DFT results

Q: What does r2SCAN+rVV10 give for BiGe5Te4 in I4/mmm?
A: The E_hull is 160 meV atom⁻¹, the E_coh is 3.24 eV/atom, the electronic DOS g(EF) is 0.23 per eV per atom, the unrenormalized Sommerfeld coefficient γ0 is 5.5 mJ/(mol K²), the mass per unit volume is 6.90 g/cm3 and the heat of formation with spin-orbit effects included is 0.060 eV/atom.

Task: estimate the r²SCAN result for AmIrH6 in R-3m, No. 166.
Answer: E_hull 3 meV atom⁻¹, E_coh 3.33 eV/atom, electronic DOS g(EF) 0.40 per eV per atom, unrenormalized Sommerfeld coefficient γ0 7.52 mJ/(mol K²), mass per unit volume 10.42 g/cm3 and heat of formation with spin-orbit effects included -0.412 eV/atom

Q: What does r²SCAN give for Y3Rh2Si3 in Cmcm, No. 63?
A: The E_hull is 5 meV atom⁻¹, the E_coh is 5.71 eV/atom, the electronic DOS g(EF) is 0.47 per eV per atom, the unrenormalized Sommerfeld coefficient γ0 is 8.96 mJ/(mol K²) and the mass per unit volume is 6.04 g/cm3.

Task: estimate the r²SCAN result for Lu2Cr2C3 in C2/m, No. 12.
Answer: E_hull 0.0 meV atom⁻¹, E_coh 5.87 eV/atom, electronic DOS g(EF) 0.35 per eV per atom, unrenormalized Sommerfeld coefficient γ0 5.81 mJ/(mol K²) and mass per unit volume 9.15 g/cm3

Task: estimate the r²SCAN result for HfZrFeSi2 in C2/m.
Answer: E_hull 40 meV atom⁻¹, E_coh 5.97 eV/atom, electronic DOS g(EF) 0.46 per eV per atom, unrenormalized Sommerfeld coefficient γ0 5.45 mJ/(mol K²), mass per unit volume 7.93 g/cm3 and heat of formation with spin-orbit effects included -0.763 eV/atom

Q: What does r²SCAN give for LaMn4Sb12 in Im-3, No. 204?
A: The E_hull is 86 meV atom⁻¹, the E_coh is 3.00 eV/atom, the electronic DOS g(EF) is 0.40 per eV per atom, the unrenormalized Sommerfeld coefficient γ0 is 16.1 mJ/(mol K²), the mass per unit volume is 6.89 g/cm3 and the heat of formation with spin-orbit effects included is -0.208 eV/atom.

Task: estimate the r²SCAN result for CaPd2In in P6_3/mmc, No. 194.
Answer: E_hull 10 meV atom⁻¹, E_coh 3.89 eV/atom, electronic DOS g(EF) 0.41 per eV per atom, unrenormalized Sommerfeld coefficient γ0 3.84 mJ/(mol K²) and mass per unit volume 7.38 g/cm3

Q: What does r²SCAN give for ScNi4Ga in F-43m, No. 216?
A: The E_hull is 19 meV atom⁻¹, the E_coh is 4.66 eV/atom, the electronic DOS g(EF) is 0.74 per eV per atom, the unrenormalized Sommerfeld coefficient γ0 is 10.38 mJ/(mol K²) and the mass per unit volume is 7.71 g/cm3.

Task: estimate the r2SCAN+rVV10 result for ZrTiBi4 in I422, No. 97.
Answer: E_hull 17 meV atom⁻¹, E_coh 3.79 eV/atom, electronic DOS g(EF) 0.32 per eV per atom, unrenormalized Sommerfeld coefficient γ0 4.50 mJ/(mol K²), mass per unit volume 10.73 g/cm3 and heat of formation with spin-orbit effects included -0.238 eV/atom

Q: What does r2SCAN+rVV10 give for Sr2RhPd3Bi4 in P-4m2, No. 115?
A: The E_hull is 28 meV atom⁻¹, the E_coh is 3.90 eV/atom, the electronic DOS g(EF) is 0.57 per eV per atom, the unrenormalized Sommerfeld coefficient γ0 is 13.4 mJ/(mol K²), the mass per unit volume is 9.58 g/cm3 and the heat of formation with spin-orbit effects included is -0.535 eV/atom.

Task: estimate the r²SCAN result for TiCo5Ga2 in I4/mmm, No. 139.
Answer: E_hull 97 meV atom⁻¹, E_coh 4.45 eV/atom, electronic DOS g(EF) 0.38 per eV per atom, unrenormalized Sommerfeld coefficient γ0 7.20 mJ/(mol K²) and mass per unit volume 8.35 g/cm3

When LaAgSb2 (P4/nmm) is measured, the Sommerfeld coefficient is 1.948 mJ/(mol K²) (within the charge-density-wave state, above 1 K, by relaxation calorimetry, on a single crystal).
Task: estimate the r2SCAN+rVV10 result for LaAgSb2 in P4/nmm, No. 129.
Answer: E_hull 0.0 meV atom⁻¹, E_coh 4.11 eV/atom, electronic DOS g(EF) 0.17 per eV per atom, unrenormalized Sommerfeld coefficient γ0 1.56 mJ/(mol K²), mass per unit volume 7.70 g/cm3 and heat of formation with spin-orbit effects included -0.863 eV/atom

Task: estimate the r²SCAN result for Y11Mg9Ag4 in Cmmm, No. 65.
Answer: E_hull 8 meV atom⁻¹, E_coh 3.19 eV/atom, electronic DOS g(EF) 0.90 per eV per atom, unrenormalized Sommerfeld coefficient γ0 50.9 mJ/(mol K²) and mass per unit volume 4.27 g/cm3

Q: What does r²SCAN give for SrIr2Sb2 in C2/m, No. 12?
A: The E_hull is 67 meV atom⁻¹, the E_coh is 4.77 eV/atom, the electronic DOS g(EF) is 0.34 per eV per atom, the unrenormalized Sommerfeld coefficient γ0 is 4.00 mJ/(mol K²), the mass per unit volume is 10.16 g/cm3 and the heat of formation with spin-orbit effects included is -0.514 eV/atom.

Q: What does r²SCAN give for CaLaPd in P2_1/c, No. 14?
A: The E_hull is 63 meV atom⁻¹, the E_coh is 3.88 eV/atom, the electronic DOS g(EF) is 0.87 per eV per atom, the unrenormalized Sommerfeld coefficient γ0 is 6.12 mJ/(mol K²) and the mass per unit volume is 5.06 g/cm3.

Task: estimate the r²SCAN result for ZrNiRhSi2 in I-4m2, No. 119.
Answer: E_hull 29 meV atom⁻¹, E_coh 5.94 eV/atom, electronic DOS g(EF) 0.48 per eV per atom, unrenormalized Sommerfeld coefficient γ0 5.70 mJ/(mol K²) and mass per unit volume 7.13 g/cm3

Task: estimate the r²SCAN result for La6Ge3N2 in I4/mmm, No. 139.
Answer: E_hull 38 meV atom⁻¹, E_coh 5.21 eV/atom, electronic DOS g(EF) 0.20 per eV per atom, unrenormalized Sommerfeld coefficient γ0 5.1 mJ/(mol K²) and mass per unit volume 5.97 g/cm3

Q: What does r²SCAN give for Fe2Pd9Cu in P4/mmm, No. 123?
A: The E_hull is 22 meV atom⁻¹, the E_coh is 4.30 eV/atom, the electronic DOS g(EF) is 0.77 per eV per atom, the unrenormalized Sommerfeld coefficient γ0 is 21.7 mJ/(mol K²) and the mass per unit volume is 10.96 g/cm3.

Q: What does r²SCAN give for Hf4Co2In3Ga2 in P2/m, No. 10?
A: The E_hull is 33 meV atom⁻¹, the E_coh is 4.73 eV/atom, the electronic DOS g(EF) is 0.32 per eV per atom, the unrenormalized Sommerfeld coefficient γ0 is 8.2 mJ/(mol K²), the mass per unit volume is 10.66 g/cm3 and the heat of formation with spin-orbit effects included is -0.395 eV/atom.

Task: estimate the r²SCAN result for W2Ni3Si in Amm2, No. 38.
Answer: E_hull 93 meV atom⁻¹, E_coh 5.98 eV/atom, electronic DOS g(EF) 0.66 per eV per atom, unrenormalized Sommerfeld coefficient γ0 9.36 mJ/(mol K²), mass per unit volume 13.16 g/cm3 and heat of formation with spin-orbit effects included -0.205 eV/atom

Q: What does r²SCAN give for Cu2Si2As3P in C2, No. 5?
A: The E_hull is 51 meV atom⁻¹, the E_coh is 3.72 eV/atom, the electronic DOS g(EF) is 0.51 per eV per atom, the unrenormalized Sommerfeld coefficient γ0 is 9.52 mJ/(mol K²) and the mass per unit volume is 4.65 g/cm3.

Task: estimate the r²SCAN result for NiPt3Al4 in R3, No. 146.
Answer: E_hull 12 meV atom⁻¹, E_coh 5.50 eV/atom, electronic DOS g(EF) 0.17 per eV per atom, unrenormalized Sommerfeld coefficient γ0 3.20 mJ/(mol K²), mass per unit volume 11.17 g/cm3 and heat of formation with spin-orbit effects included -0.969 eV/atom

Q: What does r²SCAN give for RaCo2P2 in I4/mmm, No. 139?
A: The E_hull is 0.0 meV atom⁻¹, the E_coh is 4.31 eV/atom, the electronic DOS g(EF) is 0.47 per eV per atom, the unrenormalized Sommerfeld coefficient γ0 is 5.50 mJ/(mol K²), the mass per unit volume is 7.23 g/cm3 and the heat of formation with spin-orbit effects included is -0.777 eV/atom.

Task: estimate the r²SCAN result for Ca2Ir3Al in P6_3/mmc, No. 194.
Answer: E_hull 28 meV atom⁻¹, E_coh 5.50 eV/atom, electronic DOS g(EF) 0.54 per eV per atom, unrenormalized Sommerfeld coefficient γ0 7.62 mJ/(mol K²), mass per unit volume 10.66 g/cm3 and heat of formation with spin-orbit effects included -0.636 eV/atom

Q: What does r²SCAN give for Y2RhCu2 in C2/m, No. 12?
A: The E_hull is 60 meV atom⁻¹, the E_coh is 4.73 eV/atom, the electronic DOS g(EF) is 0.50 per eV per atom, the unrenormalized Sommerfeld coefficient γ0 is 5.90 mJ/(mol K²) and the mass per unit volume is 6.90 g/cm3.

Q: What does r²SCAN give for TaVMo in P4/nmm, No. 129?
A: The E_hull is 99 meV atom⁻¹, the E_coh is 6.17 eV/atom, the electronic DOS g(EF) is 1.03 per eV per atom, the unrenormalized Sommerfeld coefficient γ0 is 7.29 mJ/(mol K²), the mass per unit volume is 11.62 g/cm3 and the heat of formation with spin-orbit effects included is -0.088 eV/atom.

Q: What does r2SCAN+rVV10 give for EuSb2F12 in C2?
A: The E_hull is 51 meV atom⁻¹, the E_coh is 4.09 eV/atom, the electronic DOS g(EF) is 0.18 per eV per atom, the unrenormalized Sommerfeld coefficient γ0 is 6.5 mJ/(mol K²), the mass per unit volume is 4.66 g/cm3 and the heat of formation with spin-orbit effects included is -2.841 eV/atom.

Task: estimate the r²SCAN result for InW3O9 in P6mm, No. 183.
Answer: E_hull 11 meV atom⁻¹, E_coh 6.15 eV/atom, electronic DOS g(EF) 0.11 per eV per atom, unrenormalized Sommerfeld coefficient γ0 3.2 mJ/(mol K²), mass per unit volume 7.45 g/cm3 and heat of formation with spin-orbit effects included -2.150 eV/atom

Task: estimate the r2SCAN+rVV10 result for Sr3Ca4Bi4 in Immm, No. 71.
Answer: E_hull 102 meV atom⁻¹, E_coh 3.21 eV/atom, electronic DOS g(EF) 0.33 per eV per atom, unrenormalized Sommerfeld coefficient γ0 8.6 mJ/(mol K²), mass per unit volume 5.34 g/cm3 and heat of formation with spin-orbit effects included -0.927 eV/atom

Q: What does r²SCAN give for Pt2CuAu6 in C2/m, No. 12?
A: The E_hull is 59 meV atom⁻¹, the E_coh is 3.97 eV/atom, the electronic DOS g(EF) is 0.35 per eV per atom, the unrenormalized Sommerfeld coefficient γ0 is 7.38 mJ/(mol K²), the mass per unit volume is 18.44 g/cm3 and the heat of formation with spin-orbit effects included is 0.000 eV/atom.

Task: estimate the r²SCAN result for Zr2Pt2In in P4_2/mnm, No. 136.
Answer: E_hull 0.0 meV atom⁻¹, E_coh 6.09 eV/atom, electronic DOS g(EF) 0.53 per eV per atom, unrenormalized Sommerfeld coefficient γ0 6.25 mJ/(mol K²), mass per unit volume 11.76 g/cm3 and heat of formation with spin-orbit effects included -1.055 eV/atom

Task: estimate the r²SCAN result for Sr2Rh5As4 in Fmmm.
Answer: E_hull 71 meV atom⁻¹, E_coh 4.60 eV/atom, electronic DOS g(EF) 0.48 per eV per atom, unrenormalized Sommerfeld coefficient γ0 12.3 mJ/(mol K²) and mass per unit volume 7.81 g/cm3